{"compound": "tetragonal Ni₄PtZn₅", "space_group": "P4/mmm, No. 123", "method": "r2SCAN meta-GGA", "plasma energy [eV]": 6.04, "root mean square (RMS) electron velocity on the Fermi surface [×10⁵ m/s]": 7.97, "product of resistivity and mean free path [×10⁻¹⁶ Ω m²]": 11.4, "plasma frequency along the direction where it is lowest [eV]": 5.60, "largest principal value of ω_p [eV]": 6.82, "product of resistivity and electron mean free path along the most favourable axis [×10⁻¹⁶ Ω m²]": 8.80}
{"compound": "hexagonal Ti₆Ge₂Si", "space_group": "P-62m, No. 189", "method": "SCAN", "remark": "doubtful: it includes the strain energy of another functional's geometry", "ΔH_f [eV/atom]": -0.7}
{"compound": "tetragonal HfScNi₂Al₁₀", "space_group": "I4/mmm, No. 139", "method": "PET-OMat-S (machine-learned potential)", "Voigt–Reuss–Hill shear modulus [GPa]": 61.42, "Hill-averaged Young's modulus [GPa]": 153.3, "maximum zone-centre vibrational frequency of the computational cell [1/cm]": 368.3, "ΔH_mix relative to HfNiAl₅ (P4/mmm) and ScNiAl₅ (P4/mmm) [meV atom⁻¹]": -0.033, "Poisson's ratio (Hill)": 0.248, "speed of sound (longitudinal, polycrystalline) [km/s]": 6.411}
{"compound": "Ba2DyNbO6", "space_group": "Fm-3m", "system": "(111) surface, ending in half a plane of Dy over BaO3, from the bulk band edges", "method": "r2SCAN meta-GGA", "remark": "4f levels left out", "surface ionization potential (IP) [eV]": 3.2}
{"compound": "orthorhombic MgHf₂Zr₂", "space_group": "Cmcm, No. 63", "method": "r2SCAN meta-GGA", "number of electrons in occupied 5d states per Hf atom": 3.1, "centroid of the occupied Hf 5d PDOS (E_F = 0) [eV]": -1.60, "number of electrons in occupied 4d states per Zr atom": 3.3, "centroid of the occupied Zr 4d PDOS (E_F = 0) [eV]": -1.32}
{"compound": "HfSiO4", "space_group": "I41/amd", "system": "Zr on Si's site", "method": "DD-RSH-CAM", "ε(0/-) − E_v [eV]": 7.70, "E_c − ε(0/-) [eV]": 1.22, "ε(-/2-) − E_v [eV]": 7.72, "E_c − ε(-/2-) [eV]": 1.19}
{"compound": "cubic Ni₄AgIn", "space_group": "F-43m, No. 216", "system": "Au_Ni defect, 1 of 16 replaced", "method": "PBEsol+DMFT", "remark": "not the ground state", "maximum long-time d-shell magnetic moment in the paramagnetic phase [μB]": 0.192, "largest instantaneous d-shell magnetic moment [μB]": 1.003}
{"compound": "monoclinic Al₄SiO₈", "space_group": "C2/m, No. 12", "system": "Siᵢ defect", "method": "r2SCAN with HSE06 band edges", "unpaired electron count at charge +4": 0.00, "unpaired electron count at charge +2": 0.00, "unpaired electron count at charge 0": 0.00, "unpaired electron count at charge -1": 1, "unpaired electron count at charge -2": 0.00}
{"compound": "tetragonal Au₄Cu", "space_group": "I4/mmm, No. 139", "system": "neutral V_Au defect (next to 8 Au and 4 Cu), 25-atom host supercell", "method": "r2SCAN meta-GGA", "mean outward relaxation of the nearest neighbours around the defect [Å]": -0.054, "maximum host-atom displacement [Å]": 0.069}
{"compound": "Bi6MgO4(AsO4)4", "space_group": "P-1", "method": "r2SCAN shifted to the HSE06 gap + SOC", "index of refraction at 23° to the b-axis for a wavelength of 589 nm": 2.13, "RI at 589 nm (vibration direction 57° from a)": 2.17, "refractive index (589 nm, 33° from c)": 2.18}
{"compound": "tetragonal MnGa₂S₄", "space_group": "I-42m, No. 121", "method": "r2SCAN meta-GGA", "splitting between the top valence band and the next same-spin band [eV]": 0.01}
{"compound": "monoclinic Tl₂MgVCl₆", "space_group": "P2₁/c, No. 14", "method": "r2SCAN+U", "total magnetic moment per atom [μB per atom]": 0.0}
{"compound": "orthorhombic FeReAu₂Ga₄", "space_group": "Pmm2, No. 25", "system": "1/1 SL", "method": "GGA-PBEsol", "total magnetic moment per atom [μB per atom]": 0.2}
{"compound": "rhombohedral GeSi₃", "space_group": "R3m, No. 160", "method": "r2SCAN+rVV10", "mass density [g/cm3]": 3.16, "energy relative to the most stable decomposition products [meV atom⁻¹]": 8, "E_coh [eV/atom]": 4.62}
{"compound": "orthorhombic V₅Al", "space_group": "Cmmm, No. 65", "method": "HSE06 hybrid DFT", "remark": "without LO-TO splitting", "highest optical phonon frequency at Γ [1/cm]": 391}
{"compound": "monoclinic La₂RhPd", "space_group": "C2/m, No. 12", "method": "r2SCAN meta-GGA", "cell volume per atom [Å³/atom]": 25}
{"compound": "baddeleyite (ZrO₂)", "method": "HSE06+D3", "bulk modulus [GPa]": 173, "experimental value": "bulk modulus = 159 GPa (powder, 298 K, synchrotron X-ray diffraction under hydrostatic pressure)"}
{"compound": "La2MgNbO6", "space_group": "P21/c", "method": "r2SCAN and HSE06", "highest infrared-active longitudinal optical mode frequency [1/cm]": 677}
{"compound": "Cs2NaCrI6", "space_group": "P-3m1", "method": "r2SCAN+U+rVV10", "total magnetic moment per atom [μB per atom]": 0.0}
{"compound": "orthorhombic Pb₃O₄", "space_group": "Pbam, No. 55", "method": "r2SCAN + SOC", "ratio of a-axis electrical conductivity to relaxation time at 600 K without doping [×10¹⁸ per Ω m s]": 1.4e-05, "ratio of a-axis electrical conductivity to relaxation time at 900 K without doping [×10¹⁸ per Ω m s]": 0.0018, "σ_b/τ (undoped, 600 K) [×10¹⁸ per Ω m s]": 1.2e-05, "σ_b/τ (undoped, 900 K) [×10¹⁸ per Ω m s]": 0.0014, "σ_cc/τ at zero doping and T = 600 K [×10¹⁸ per Ω m s]": 1.5e-05, "σ_cc/τ at zero doping and T = 900 K [×10¹⁸ per Ω m s]": 0.0019}
{"compound": "Mn3Ni3As2P", "space_group": "P-62m", "method": "r2SCAN meta-GGA", "Fermi-level DOS projected onto Mn 3d orbitals (per eV per Mn atom)": 0.34, "Fermi-level DOS projected onto Ni 3d orbitals (per eV per Ni atom)": 0.43, "Fermi-level DOS projected onto As 4s orbitals (per eV per As atom)": 0.026, "Fermi-level DOS projected onto As 4p orbitals (per eV per As atom)": 0.21, "Fermi-level DOS projected onto P 3p orbitals (per eV per P atom)": 0.24}
{"compound": "tetragonal MgZn₄Al₂", "space_group": "I4/mmm, No. 139", "method": "r2SCAN meta-GGA", "imaginary part of the interband dielectric function at 0.5 eV": 114, "imaginary part of the interband dielectric function at 0.75 eV": 116, "imaginary part of the interband dielectric function at 1 eV": 78, "imaginary part of the interband dielectric function at 1.25 eV": 58, "imaginary part of the interband dielectric function at 1.5 eV": 43, "imaginary part of the interband dielectric function at 2 eV": 31}
{"compound": "rhombohedral CaCu₉Ag₂", "space_group": "R-3m, No. 166", "method": "r2SCAN meta-GGA", "absorption cross section per particle volume (C_abs/V) for a small sphere immersed in water, 400 to 700 nm [μm²/μm³]": 22, "absorption cross section per particle volume (C_abs/V) for a small sphere immersed in water, 700 to 1350 nm [μm²/μm³]": 3.1}
{"compound": "Ag3SbTe4", "space_group": "C2/m", "method": "r2SCAN+rVV10, for the best-conducting or the mean polarisation", "remark": "above a zero of ε1 at 2.11 eV that is too damped to count", "lowest plasmon energy (best-conducting or mean polarization) [eV]": 14.87}
{"compound": "monoclinic Sr₃CuNbN₄", "space_group": "P2₁/c, No. 14", "system": "NSP calculation", "method": "r2SCAN meta-GGA", "mass density [g/cm3]": 4.96, "E_coh [eV/atom]": 4.91}
{"compound": "orthorhombic Dy₂BC", "space_group": "Cmcm, No. 63", "system": "spin-orbit: if heavy", "method": "anisotropic Eliashberg theory in r2SCAN", "anisotropic Eliashberg T_c (r2SCAN, with any spin-orbit correction) [K]": 15.5}
{"compound": "monoclinic Ca₃Cu₂Ni(PO₄)₄", "space_group": "P2₁, No. 4", "method": "r2SCAN+U", "onset of opposite-spin states below the top of the valence band [eV]": 0.03, "fully spin-polarised energy range at the bottom of the conduction band [eV]": 0.18}
{"compound": "Y2Pd4CuGa3", "space_group": "C222", "system": "Ni substituting for Pd (site 2 of 3), 1 in 12", "method": "HSEsol", "near-Fermi-level density of states (DOS, window half-width ≈ 0.4 eV) [states/eV per atom]": 0.397}
{"compound": "trigonal BiI₃", "space_group": "P-31m, No. 162", "system": "at a temperature of 300 K", "method": "r2SCAN+rVV10", "phononic part of the thermal conductivity [W/m-K]": 0.53, "phonon thermal conductivity of the isotopically pure crystal [W/m-K]": 0.53, "lattice thermal conductivity including grain-boundary scattering (100 nm grains) [W/m-K]": 0.46, "lattice contribution to the thermal diffusivity [mm²/s]": 0.56, "C_V per unit volume [MJ/(m³ K)]": 0.95, "heat-capacity-weighted phonon–phonon linewidth in per cent of frequency": 4.1}
{"compound": "rhombohedral SbI₃(0001)/rhombohedral YOF(0001) interface", "method": "r2SCAN+rVV10 with HSE06 band edges", "valence band discontinuity ΔE_v (positive if higher in SbI₃) [eV]": 1.22, "conduction band discontinuity ΔE_c (positive if higher in SbI₃) [eV]": -3.25}
{"compound": "tetragonal K₄Mg₃Cl₁₀", "space_group": "I4/mmm, No. 139", "method": "HSE06 hybrid DFT", "calculated lowest direct bandgap [eV]": 6.53, "calculated band gap with SOC [eV]": 6.11}
{"compound": "hexagonal Sc₂MgZnGa₂", "space_group": "P-6m2, No. 187", "method": "r2SCAN meta-GGA", "average net Bader charge per Sc atom [e]": 1.41, "average net Bader charge per Mg atom [e]": 1.44, "average net Bader charge per Zn atom [e]": -0.47, "average net Bader charge per Ga atom [e]": -1.90}